{"compound": "TiPt5P", "space_group": "P4/mmm, No. 123", "system": "+1.5% shear strain between [110] and [001]", "method": "HSE", "remark": "without LO-TO splitting", "highest zone-center phonon frequency [cm-1]": 355}
{"compound": "A15 Ta3Au", "space_group": "Pm-3n", "method": "r²SCAN", "remark": "without LO-TO splitting", "highest zone-center phonon frequency [cm-1]": 228}
{"compound": "Sr2Li2HfSe5", "space_group": "C2/m, No. 12", "method": "GGA-PBEsol", "remark": "without LO-TO splitting", "highest zone-center phonon frequency [cm-1]": 415}
{"compound": "GdSnN", "space_group": "P4/nmm, No. 129", "system": "at 0.5 GPa", "method": "MACE-MPA-0 (machine-learned potential)", "remark": "without LO-TO splitting", "highest zone-center phonon frequency [cm-1]": 484}
{"compound": "K2RbBiF6", "space_group": "R3, No. 146", "method": "GGA-PBEsol", "remark": "without LO-TO splitting", "highest zone-center phonon frequency [cm-1]": 417}
{"compound": "AlTe", "space_group": "C2/m", "method": "r2SCAN+rVV10", "remark": "without LO-TO splitting", "highest zone-center phonon frequency [cm-1]": 441}
{"compound": "BaZnGe", "space_group": "P6_3/mmc, No. 194", "system": "+0.8% biaxial strain in the (0001) plane", "method": "GGA-PBEsol", "remark": "without LO-TO splitting", "highest zone-center phonon frequency [cm-1]": 188}
{"compound": "HgPbSe", "space_group": "P3m1, No. 156", "system": "on the lattice of HgSnSe", "method": "GGA-PBEsol", "remark": "doubtful: differences from other cells or methods may come from unequal k-meshes, smearings or other settings; without LO-TO splitting", "highest zone-center phonon frequency [cm-1]": 114}
{"compound": "PbHg5S2Te4", "space_group": "P3m1", "method": "GGA-PBEsol", "remark": "without LO-TO splitting", "highest zone-center phonon frequency [cm-1]": 243}
{"compound": "Sb3GaPAs3", "space_group": "R3m, No. 160", "method": "PET-OMAD-S (machine-learned potential)", "remark": "without LO-TO splitting", "highest zone-center phonon frequency [cm-1]": 380}
{"compound": "CaZr4O9", "space_group": "C2/m", "method": "r²SCAN", "remark": "has imaginary modes; without LO-TO splitting", "highest zone-center phonon frequency [cm-1]": 716}
{"compound": "HfNb3S6", "space_group": "R-3", "method": "GGA-PBEsol", "remark": "without LO-TO splitting", "highest zone-center phonon frequency [cm-1]": 425}
{"compound": "Y5SbP4", "space_group": "Immm", "system": "+6.75% shear strain between [010] and [001]", "method": "r²SCAN", "remark": "without LO-TO splitting", "highest zone-center phonon frequency [cm-1]": 306}
{"compound": "Sr3FeNb2O9", "space_group": "P-3m1", "method": "r²SCAN", "remark": "without LO-TO splitting", "highest zone-center phonon frequency [cm-1]": 781}
{"compound": "LuSc3O6", "space_group": "R-3, No. 148", "method": "PET-OMat-S (machine-learned potential)", "remark": "without LO-TO splitting", "highest zone-center phonon frequency [cm-1]": 620}
{"compound": "Ba2RhNbO6", "space_group": "Fm-3m, No. 225", "method": "GGA-PBEsol", "remark": "without LO-TO splitting", "highest zone-center phonon frequency [cm-1]": 772}
{"compound": "WAu3", "space_group": "P6_3/mmc, No. 194", "method": "r²SCAN", "remark": "without LO-TO splitting", "highest zone-center phonon frequency [cm-1]": 168}
{"compound": "Ag2CdSiTe4", "space_group": "I-42m, No. 121", "method": "GGA-PBEsol", "remark": "without LO-TO splitting", "highest zone-center phonon frequency [cm-1]": 343}
{"compound": "Mg3CdS3Se", "space_group": "Cm, No. 8", "method": "GGA-PBEsol", "remark": "without LO-TO splitting", "highest zone-center phonon frequency [cm-1]": 339}
{"compound": "Sc2HfTe4", "space_group": "Cmmm, No. 65", "method": "HSE", "remark": "without LO-TO splitting", "highest zone-center phonon frequency [cm-1]": 235}
{"compound": "Sr2PtIrO6", "space_group": "C2/m, No. 12", "method": "r²SCAN", "remark": "without LO-TO splitting", "highest zone-center phonon frequency [cm-1]": 713}
{"compound": "Mg2CdZnO4", "space_group": "Cm, No. 8", "method": "GGA-PBEsol", "remark": "without LO-TO splitting", "highest zone-center phonon frequency [cm-1]": 557}
{"compound": "berndtite (SnS2)", "space_group": "P-3m1, No. 164", "system": "-1.6% biaxial strain in the (10-10) plane", "method": "CHGNet 0.3.0+D3(BJ) (machine-learned potential)", "remark": "without LO-TO splitting", "highest zone-center phonon frequency [cm-1]": 278, "experiment": "unstrained SnS2 (P-3m1): highest zone-centre phonon = 339 cm⁻¹ (single crystal, room-temperature far-infrared reflectivity)"}
{"compound": "CaMgMn2O4", "space_group": "Pc, No. 7", "method": "r²SCAN", "remark": "without LO-TO splitting", "highest zone-center phonon frequency [cm-1]": 547}